First-principles data

Within r²SCAN, antiperovskite SnSr3O (Pm-3m) is found to have a mean linear thermal expansion coefficient at 300 K of 14.85 10⁻⁶/K, a mean Grüneisen parameter at 300 K of 1.511, a heat capacity at constant pressure at 300 K of 120.95 J/(mol K) and an entropy at 298.15 K of 194.40 J/(mol K).

Within r²SCAN, MgTe (Fm-3m) is found to have a mean linear thermal expansion coefficient at 300 K of 19.70 10⁻⁶/K, a mean Grüneisen parameter at 300 K of 1.970, a heat capacity at constant pressure at 300 K of 49.70 J/(mol K) and an entropy at 298.15 K of 78.78 J/(mol K). Experiment gives MgTe (phase not stated) a standard entropy of 74.5 J/(mol K) (298 K).

CuW3 (Pm-3n) was studied in r²SCAN, where its mean linear thermal expansion coefficient at 300 K equals 6.588 10⁻⁶/K, its mean Grüneisen parameter at 300 K equals 2.073, its heat capacity at constant pressure at 300 K equals 98.16 J/(mol K) and its entropy at 298.15 K equals 141.44 J/(mol K).

GaY3O6 (R3) was studied in r²SCAN, where its mean linear thermal expansion coefficient at 300 K equals 6.362 10⁻⁶/K, its mean Grüneisen parameter at 300 K equals 1.119, its heat capacity at constant pressure at 300 K equals 202.2 J/(mol K) and its entropy at 298.15 K equals 201.7 J/(mol K). When GaY3O6 (Cmc21) is measured, the linear thermal expansion coefficient is 10.7 10⁻⁶/K (polycrystal, 69.98% dense, 295 to 1273 K, dilatometry).

Within PET-OMAD-S (machine-learned potential), rock-salt YS (Fm-3m) is found to have a mean linear thermal expansion coefficient at 300 K of 11.74 10⁻⁶/K, a mean Grüneisen parameter at 300 K of 1.820, a heat capacity at constant pressure at 300 K of 46.44 J/(mol K) and an entropy at 298.15 K of 58.64 J/(mol K).

Within GGA-PBEsol, AlB2-type ZrB2 is found to have a mean linear thermal expansion coefficient at 300 K of 4.656 10⁻⁶/K, a mean Grüneisen parameter at 300 K of 1.330, a heat capacity at constant pressure at 300 K of 48.18 J/(mol K) and an entropy at 298.15 K of 34.89 J/(mol K). When it is measured, the linear thermal expansion coefficient is 6.83 10⁻⁶/K (C32), the heat capacity is 12 cal/(mol K) (293 K) and the standard entropy is 35.9 J/(mol K) (298 K).

Within GGA-PBEsol, rock-salt KBr is found to have a mean linear thermal expansion coefficient at 300 K of 39.68 10⁻⁶/K, a mean Grüneisen parameter at 300 K of 1.598, a heat capacity at constant pressure at 300 K of 51.86 J/(mol K) and an entropy at 298.15 K of 96.30 J/(mol K). Measurements on it find a linear thermal expansion coefficient of 38.7 10⁻⁶/K (300 K), a Grüneisen parameter of 1.45, a heat capacity of 52.4 J/(mol K) (300 K) and a standard entropy of 95.9 J/(mol K) (cubic, 298 K).

Within PET-OMAD-S (machine-learned potential), GaB3N4 (P-43m) is found to have a mean linear thermal expansion coefficient at 300 K of 2.763 10⁻⁶/K, a mean Grüneisen parameter at 300 K of 0.930, a heat capacity at constant pressure at 300 K of 94.40 J/(mol K) and an entropy at 298.15 K of 55.016 J/(mol K).

Within PET-OMAD-S (machine-learned potential), RuGe (Pm-3m) is found to have a mean linear thermal expansion coefficient at 300 K of 11.05 10⁻⁶/K, a mean Grüneisen parameter at 300 K of 2.496, a heat capacity at constant pressure at 300 K of 48.18 J/(mol K) and an entropy at 298.15 K of 63.68 J/(mol K).

Ca3BaSe4 (Pm-3m) was studied in r²SCAN, where its mean linear thermal expansion coefficient at 300 K equals 15.48 10⁻⁶/K, its mean Grüneisen parameter at 300 K equals 1.611, its heat capacity at constant pressure at 300 K equals 197.12 J/(mol K) and its entropy at 298.15 K equals 313.28 J/(mol K).

Al3Y (R-3m) was studied in GGA-PBEsol, where its mean linear thermal expansion coefficient at 300 K equals 13.55 10⁻⁶/K, its mean Grüneisen parameter at 300 K equals 1.650, its heat capacity at constant pressure at 300 K equals 93.72 J/(mol K) and its entropy at 298.15 K equals 107.04 J/(mol K).

Within PET-OMAD-S (machine-learned potential), Mo3Ir (Pm-3n) is found to have a mean linear thermal expansion coefficient at 300 K of 7.212 10⁻⁶/K, a mean Grüneisen parameter at 300 K of 2.326, a heat capacity at constant pressure at 300 K of 96.24 J/(mol K) and an entropy at 298.15 K of 139.44 J/(mol K).

IrAg2Sc3 (P-3m1) was studied in GGA-PBEsol, where its mean linear thermal expansion coefficient at 300 K equals 12.13 10⁻⁶/K, its mean Grüneisen parameter at 300 K equals 1.925, its heat capacity at constant pressure at 300 K equals 149.04 J/(mol K) and its entropy at 298.15 K equals 236.40 J/(mol K).

chalcopyrite SnMgAs2 was studied in r²SCAN, where its mean linear thermal expansion coefficient at 300 K equals 4.538 10⁻⁶/K, its mean Grüneisen parameter at 300 K equals 0.524, its heat capacity at constant pressure at 300 K equals 93.24 J/(mol K) and its entropy at 298.15 K equals 138.04 J/(mol K).

Within GGA-PBEsol, cubic perovskite BaNbO3 (Pm-3m) is found to have a mean linear thermal expansion coefficient at 300 K of 6.720 10⁻⁶/K, a mean Grüneisen parameter at 300 K of 1.500, a heat capacity at constant pressure at 300 K of 103.05 J/(mol K) and an entropy at 298.15 K of 110.30 J/(mol K).

Within r²SCAN, GaP (Cmc21) is found to have a mean linear thermal expansion coefficient at 300 K of 4.658 10⁻⁶/K, a mean Grüneisen parameter at 300 K of 0.691, a heat capacity at constant pressure at 300 K of 43.52 J/(mol K) and an entropy at 298.15 K of 51.24 J/(mol K). Experiment gives GaP (F-43m) a linear thermal expansion coefficient of 4.65 10⁻⁶/K (295 K), a Grüneisen parameter of 0.76 (high-temperature value, thermal expansion) and a standard entropy of 52.33 J/(mol K) (298 K). Experiment gives GaP (zincblende, F-43m) a heat capacity of 43.903 J/(mol K) (300 K).

Within PET-OMAD-S (machine-learned potential), GaBN2 (Cm) is found to have a mean linear thermal expansion coefficient at 300 K of 4.128 10⁻⁶/K, a mean Grüneisen parameter at 300 K of 1.107, a heat capacity at constant pressure at 300 K of 57.12 J/(mol K) and an entropy at 298.15 K of 41.52 J/(mol K).

Within r²SCAN, RhAl (R-3m) is found to have a mean linear thermal expansion coefficient at 300 K of 8.324 10⁻⁶/K, a mean Grüneisen parameter at 300 K of 1.926, a heat capacity at constant pressure at 300 K of 45.28 J/(mol K) and an entropy at 298.15 K of 49.82 J/(mol K).

Within r²SCAN, SnAl3Ru4 (Im-3m) is found to have a mean linear thermal expansion coefficient at 300 K of 8.015 10⁻⁶/K, a mean Grüneisen parameter at 300 K of 1.948, a heat capacity at constant pressure at 300 K of 187.04 J/(mol K) and an entropy at 298.15 K of 216.32 J/(mol K).

Within PET-OMAD-S (machine-learned potential), half-Heusler IrTiSb (F-43m) is found to have a mean linear thermal expansion coefficient at 300 K of 2.346 10⁻⁶/K, a mean Grüneisen parameter at 300 K of 0.573, a heat capacity at constant pressure at 300 K of 70.38 J/(mol K) and an entropy at 298.15 K of 100.05 J/(mol K).

Within r²SCAN, CuIn3P2Se2 (P-4m2) is found to have a mean linear thermal expansion coefficient at 300 K of 6.643 10⁻⁶/K, a mean Grüneisen parameter at 300 K of 0.860, a heat capacity at constant pressure at 300 K of 186.88 J/(mol K) and an entropy at 298.15 K of 285.36 J/(mol K).

Within GGA-PBEsol, Fe (Fm-3m) (under 5 GPa pressure) (remark: doubtful) is found to have a mean linear thermal expansion coefficient at 300 K of 7.990 10⁻⁶/K, a mean Grüneisen parameter at 300 K of 2.039, a heat capacity at constant pressure at 300 K of 23.96 J/(mol K) and an entropy at 298.15 K of 25.24 J/(mol K). Measurements on Fe (Im-3m) at ambient pressure find a linear thermal expansion coefficient of 12 10⁻⁶/K (at STP), a Grüneisen parameter of 1.6 (derived from expansion, compressibility and heat capacity), a heat capacity of 25.1 J/(mol K) (298.15 K, evaluated compilation) and a standard entropy of 6.49 cal/(mol K) (298 K, low-temperature calorimetry).

Al9Nb2Ti (P-3m1) was studied in r²SCAN, where its mean linear thermal expansion coefficient at 300 K equals 10.44 10⁻⁶/K, its mean Grüneisen parameter at 300 K equals 1.686, its heat capacity at constant pressure at 300 K equals 272.4 J/(mol K) and its entropy at 298.15 K equals 282.5 J/(mol K).

Ti4Pt4Si3Ge (P-43m) was studied in PET-OMAD-S (machine-learned potential), where its mean linear thermal expansion coefficient at 300 K equals 6.963 10⁻⁶/K, its mean Grüneisen parameter at 300 K equals 1.597, its heat capacity at constant pressure at 300 K equals 271.9 J/(mol K) and its entropy at 298.15 K equals 332.0 J/(mol K).